Sc2Mg2Au3Zn [P-4m2]; r2SCAN; cell volume per atom 18 Å³ per atom
monoclinic RhSeBr [C2/m, No. 12]; r²SCAN+rVV10; cell volume per atom 23 Å³ per atom
rhombohedral HfMn2Co9 [R-3m, No. 166]; r2SCAN; cell volume per atom 12 Å³ per atom
monoclinic La5Cu2Ag5 [C2/m, No. 12]; r2SCAN; cell volume per atom 26 Å³ per atom
trigonal NiCu3In2 [P-3m1, No. 164]; LDA; cell volume per atom 14 Å³ per atom
tetragonal XeF2 [I4/mmm, No. 139], under uniaxial strain of -0.75% in the [001] direction; HSE06+D3; cell volume per atom 23 Å³ per atom
monoclinic Mg2CrTaN4 [P2/m, No. 10]; r2SCAN; cell volume per atom 10 Å³ per atom
cubic Ti [Fm-3m, No. 225]; EAM (force field); cell volume per atom 18 Å³ per atom; vs experiment: Ti (P63/mmc): volume = 17.64 Å³/atom (diffraction)
Mg2TaN3 [Cmce]; r2SCAN; cell volume per atom 13 Å³ per atom
Ti2CoIr2CuGa2 [P-4m2]; HSE06; cell volume per atom 14 Å³ per atom
cubic TlSnO3 [Pm-3m, No. 221]; r²SCAN+rVV10; cell volume per atom 13 Å³ per atom
tetragonal Ta2V2GeSi [P4mm, No. 99]; r2SCAN; cell volume per atom 15 Å³ per atom